DFT results

Q: What does r2SCAN meta-GGA give for the strontium lanthanum ruthenium oxide Sr₂LaRuO₆ [P2₁/c, #14]?
A: The elastic modulus c11 is 192 GPa, the elastic modulus c12 is 125 GPa, the elastic modulus c13 is 85.4 GPa, the elastic modulus c22 is 204 GPa, the elastic modulus c23 is 79.4 GPa and the elastic modulus c33 is 231 GPa.

Task: estimate the r2SCAN meta-GGA result for O₈P₂SnTi [P2₁/m, #11].
Answer: number of 3p electrons per phosphorus atom in filled states 1.0, mean energy of the filled phosphorus 3p states measured from the valence band edge -6.02 eV, number of 2p electrons per oxygen atom in filled states 5.0 and mean energy of the filled oxygen 2p states measured from the valence band edge -3.89 eV

Task: estimate the r2SCAN+rVV10 result for cubic cesium calcium tribromide.
Answer: zz component of the Cs electric-field-gradient tensor in its principal axis system 0.00 ×10²¹ V/m², zz component of the Ca electric-field-gradient tensor in its principal axis system 0.00 ×10²¹ V/m², zz component of the Br electric-field-gradient tensor in its principal axis system 7.47 ×10²¹ V/m², asymmetry parameter η of the Br EFG tensor 0.00, magnitude of the Br quadrupole coupling constant 55.7 MHz and highest nuclear quadrupole resonance frequency of bromine 27.9 MHz

Q: What does HSE06 hybrid DFT give for ordered LaIn₀.₂₅Ga₀.₇₅O₃ [P1̄, #2]?
A: The calculated band-gap energy is 5.1 eV.

Task: estimate the r2SCAN meta-GGA result for Co2CrS4 [Imma].
Answer: shear elastic modulus 52.7 GPa, Young's modulus 134 GPa, Poisson coefficient 0.27, theoretical density 4.35 g/cm³, bulk modulus −V(∂P/∂V) 98.7 GPa and universal anisotropic index 0.11

Q: What does r2SCAN meta-GGA give for the calcium magnesium gallium nitride CaMg₂Ga₂N₄ [Cm, #8]?
A: The maximum phonon frequency is 768 1/cm, the highest longitudinal-optic mode frequency at the Brillouin zone centre is 760 1/cm, the average phonon frequency is 370 1/cm, the Debye temperature θ_D from the average phonon frequency is 710 K, the widest phononic band gap is 0 1/cm and the ZPVE is 68.8 meV/atom.

Task: estimate the r2SCAN meta-GGA result for CeS [Fm-3m].
Answer: highest spin moment in any atom-centred sphere 1.03 Bohr magnetons
In experiments on it, the ordered moment is 0.57 μB (for Ce).

Task: estimate the r2SCAN meta-GGA result for intermetallic Y₂Pd₂Sn [P4/mbm, #127].
Answer: unscreened intraband plasma energy 4.18 eV, lowest principal unscreened plasma frequency 3.41 eV, energy of the lowest-lying plasmon 12.30 eV, solar absorptivity of the opaque material 43 %, daylight transmission at 10 nm thickness 28 % and width of the hyperbolic region 0.00 eV

Q: What does r2SCAN+U shifted to the HSE06 gap give for Ca2MnNbO6 [P21/m]?
A: The n(0) is 2.17, the optical dielectric constant is 4.70, the n(589 nm) is 2.27, the birefringence in the long-wavelength limit is 0.107, the birefringence at 589 nm is 0.178 and the threshold energy for direct absorption of 1 per micrometer is 2.70 eV.

Q: What does r2SCAN meta-GGA give for the strontium gold sulfide SrAu₂S₂ [P3̄m1, #164]?
A: The formation energy is -0.8 eV atom⁻¹.

Task: estimate the r2SCAN meta-GGA result for the vanadium manganese silicide V₄MnSi₃ [I4/mcm, #140].
Answer: formation energy -0.6 eV atom⁻¹

Q: What does linear response in r2SCAN give for the zirconium oxide Zr₅O₂ [C2/c, #15]?
A: The λ_e-ph is 0.29.

Task: estimate the r2SCAN meta-GGA result for HfNiRhSn [F-43m].
Answer: N(E_F) with SOC 0.61 per eV per atom

Q: What does r2SCAN meta-GGA give for ordered Fe₃Ga₀.₅Al₀.₅ [P4/mmm, #123]?
A: The J_s is 1.75 T and the spin polarization ratio at the Fermi level is -46 %.

Q: What does r2SCAN with HSE06 band edges give for an In antisite on the Al site (In_Al) in ordered In₁.₅Al₀.₅O₃ [R3̄, #148] (3b site (0, 0, 0.5), under growth conditions most favorable to the defect)?
A: The E_f(q = 0, E_F = E_VBM) is 0.44 eV.

Task: estimate the r2SCAN+rVV10 result for C₆H₁₄MgN₈O₁₄ [P1̄, #2].
Answer: effective hole mass 2° away from the [110] direction 4.6 mₑ and effective hole mass 16° away from the [11̄0] direction 13 mₑ